Simulation summary

| compound | symmetry | functional | result | measured |
|---|---|---|---|---|
| tetragonal ZnGa2AlAs4 | I-42m | r2SCAN meta-GGA | nearest-neighbour bond length d(Zn–As) 2.44 Å; nearest-neighbour bond length d(Al–As) 2.45 Å; nearest-neighbour bond length d(Ga–As) 2.45 Å | - |
| tetragonal In4ON3 | I-42m | r2SCAN+rVV10 | theoretical density 6.78 g cm⁻³; decomposition energy (negative if stable) 109 meV per atom; E_coh 3.88 eV per atom; total DOS at the Fermi energy 0.14 per eV per atom | - |
| β-HfNi3 | - | r2SCAN meta-GGA | nearest-neighbour spacing d(Ni–Ni) 2.43 Å; nearest-neighbour bond length d(Hf–Ni) 2.62 Å | - |
| trigonal LiTlPuCl6 | P-31c | r2SCAN+U | volume magnetization μ0M 0.17 T | - |
| monoclinic Sb3O4F | P2/c | r2SCAN meta-GGA | Vzz(F) -4.76 ×10²¹ V/m²; F-site field-gradient asymmetry parameter 0.80 | - |
| triclinic RbPuO3(SeO3) | P1 | r2SCAN meta-GGA | m*_DOS (electrons) 18 m₀; 300 K effective density of conduction-band states NC 1.9e+21 cm^-3; separation between the lowest conduction band and the next one of the same spin 0.03 eV; energy of the opposite-spin conduction band minimum above the CBM 0.10 eV; hole mass 5.7 m₀; hole density-of-states effective mass 5.0 m₀ | - |
| tetragonal Pt5GaAs | P4/mmm | r2SCAN meta-GGA | modulus of rigidity (G) 66.3 GPa; Young's modulus E 180 GPa; Poisson's coefficient ν 0.36; theoretical density 16.9 g cm⁻³; B 216 GPa; A^U 0.63 | - |
| trigonal magnesium telluride | P-3m1 | HSE06+D3(BJ) | theoretical VBM–CBM gap 2.70 eV | MgTe (F-43m): band gap = 3.6 eV |